DFT results

CuNbN2 [R-3m], electrons by r2SCAN + spin-orbit coupling (remark: The undoped crystal's own electrons and holes change the coefficient by 10 μV/K or more up to 10¹⁸ per cm³ at 600 K and up to 10¹⁹ at 900 K, and the second set's often at heavier doping and lower temperature too. Those values hang on the gap, and on giving electrons and holes the same relaxation time. r2SCAN usually makes a gap too narrow. HSE06 gives these bands a gap of 1.12 eV) -> maximum PF/τ at 300 K with a Seebeck coefficient of at least 100 μV/K in magnitude 11 ×10¹⁰ W/(m K² s), maximum PF/τ at 600 K with a Seebeck coefficient of at least 100 μV/K in magnitude 43 ×10¹⁰ W/(m K² s)
MAX-phase V2GaC by DFT (r2SCAN) -> lattice parameter along the a axis 2.917 angstrom, lattice constant c 12.79 angstrom, volumetric mass density 6.471 g/cm3, mean nearest-neighbour (NN) spacing 2.180 angstrom, shortest Ga nearest-neighbour distance 2.692 angstrom, first-shell Ga bond distance (max.) 2.917 angstrom [measured: a = 2.93, c = 12.84 Å (MAX phase), density 6.39 g/cm³ (theoretical density from lattice parameters)]
W2Mn3Co [#166] by DFT (r2SCAN) -> local magnetic moment on W -0.09 μ_B, local magnetic moment on Co 0.51 μ_B
SrI2·6H2O [#150] by r2SCAN+rVV10 -> mean Bader atomic volume of strontium 16.7 Å³, mean Bader atomic volume of oxygen 18.3 Å³, mean Bader atomic volume of hydrogen 2.5 Å³, mean Bader atomic volume of iodine 51.1 Å³
Hf3Pd3Sb4 [I-43d] by DFT (r2SCAN) -> atomic volume 20.6 Å3/atom
Y2Pt3NiGe4 [#21], Al_{Ge} (site 2 of 3), 1 in 12 by MACE-MPA-0 (machine-learned potential) -> energy of substitution -0.95 eV
MgGaAl [#62] by DFT (r2SCAN) -> G-modulus 30 GPa, elastic modulus (E) 77 GPa
GeS2 [#137], Cl_{S} by r2SCAN+rVV10 with HSE06 band edges -> spectral width of the emission at T = 300 K (h⁺ capture, initial q = 0) 0.51 eV
BaCaAs2 [#187] by hybrid DFT (HSE06) -> calculated direct band gap 1.11 eV, calculated band gap including spin-orbit coupling 0.46 eV
La4PdSi3 [Pmm2] by DFT (r2SCAN) -> bulk modulus B 64 GPa
Cs3Cd2Cl7 [#139] by hybrid DFT (HSE06) -> calculated direct band gap 4.40 eV, calculated band gap including spin-orbit coupling 3.85 eV [measured: Cs3Cd2Cl7 (Ruddlesden-Popper n=2, I4/mmm): optical gap 4.7 eV (nanostructure, diffuse reflectance UV-vis)]
Si0.58Al0.42O1.79 glass by r2SCAN+rVV10 (remark: a learned potential made the glass) -> clamped-ion relative permittivity 2.30, static dielectric constant ε0 4.94
SiZrOxNy glass (Si:Zr = 88:12, O:N = 22:78) by r2SCAN+rVV10 (remark: a learned potential made the glass) -> k_min(300 K) in the Cahill-Pohl model 1.5 W/m·K, Cahill-Pohl minimum thermal conductivity at high temperature 2.0 W/m·K, longitudinal acoustic velocity 8.75 km/s, transverse speed of sound 4.93 km/s
Ta4Pd2N [Fd-3m] by DFT (r2SCAN) -> free-carrier plasma energy without interband screening 2.03 eV, first (lowest) plasmon energy 17.32 eV, solar energy absorption of an opaque layer 44 %, daylight transmission at 10 nm thickness 19 %, ⟨ε2^inter⟩ (800–2500 nm) 40
Hf3ZrO8 [#2], F_{O}, site 2i at 0.43 0.35 0.83 by r2SCAN with HSE06 band edges (remark: further charges may be stable) -> transition level ε(+1/0) measured from the VBM 4.85 eV, transition level ε(+1/0) measured down from the CBM 0.67 eV
ZnGe0.75Si0.25As2 [I-42d], random alloy by hybrid DFT (HSE06) -> calculated band gap including spin-orbit coupling 1.19 eV
olivine Fe2SiSe4 by hybrid DFT (HSE06) -> calculated bandgap 1.84 eV [measured: band gap 0.66 eV (olivine-type orthorhombic, diffuse reflectance spectroscopy)]
MgPt3O6 [#65], V_{O}, site 8p at 0.21 0.37 0, in equilibrium with the phases into which the crystal would decompose by r2SCAN with HSE06 band edges -> charge-state 0 formation energy (EF at the VB maximum) 1.31 eV, charge-state -1 formation energy (EF at the VB maximum) 1.85 eV
Hf2Pd2LiAg [Amm2] by DFT (PBEsol) (remark: without LO-TO splitting) -> highest optical phonon frequency at Γ 468 cm⁻¹
β-Si3N4 [P63/m], Si on N's site next to interstitial O by hybrid DFT (HSE06) (remark: Si_N–O_i(+3) can rearrange into a lower defect; the host may rearrange around Si_N–O_i(+3); Si_N–O_i(+1) can rearrange into a lower defect; the host may rearrange around Si_N–O_i(+1); Si_N–O_i can rearrange into a lower defect) -> transition level ε(+3/+1) measured from the VBM 1.04 eV, transition level ε(+3/+1) measured down from the CBM 4.74 eV
Hf2ZrPd4Sb4 [#6] by DFT (r2SCAN) -> mean Bader charge on hafnium atoms 1.61 e, mean Bader charge on zirconium atoms 1.54 e, mean Bader charge on palladium atoms -0.67 e, mean Bader charge on antimony atoms -0.52 e
La2Pt4AgZn3 [#115] by DFT (r2SCAN) -> imaginary dielectric function ε2 (interband only) at 3 eV 13, imaginary dielectric function ε2 (interband only) at 5 eV 6.5
Bi0.5La1.5O2Te [I4/mmm], random alloy by DFT (r2SCAN) -> mean nearest-neighbour Bi–O distance 2.30 angstrom, mean nearest-neighbour La–O distance 2.40 angstrom
(10-2)-oriented GaAsO4 surface [#14] by DFT (r2SCAN) -> surface energy 1.22 J m-2
Bi2OSe2 [#72] by r2SCAN+rVV10 -> calculated bandgap 1.26 eV
Sn2STe [#123] by hybrid DFT (HSE06) (remark: doubtful: it includes the strain energy of another functional's geometry) -> formation enthalpy -0.21 eV atom⁻¹
Fe12As5 [R32] by r2SCAN + spin-orbit coupling -> spin magnetization 1.51 T
NiIr2 [Cmcm], 193Ir Mössbauer spectrum by DFT (r2SCAN) -> Ir isomer shift δ (vs. Ir metal) 0.41 mm/s
RuRh5 [#123] by DFT (r2SCAN) -> real part of the relative permittivity at 633 nm -39, imaginary relative permittivity (2nk) at 633 nm 35
BaCeI4 [C2/c] by r2SCAN+U -> magnetic moment per atom 0.00 μB/atom
In3BP3Sb [#38] by PET-OMat-S (machine-learned potential) -> Debye characteristic temperature from elastic data 298.7 K
TaMnRu2 [#225] by DFT (r2SCAN) -> atomic volume 14.8 Å3/atom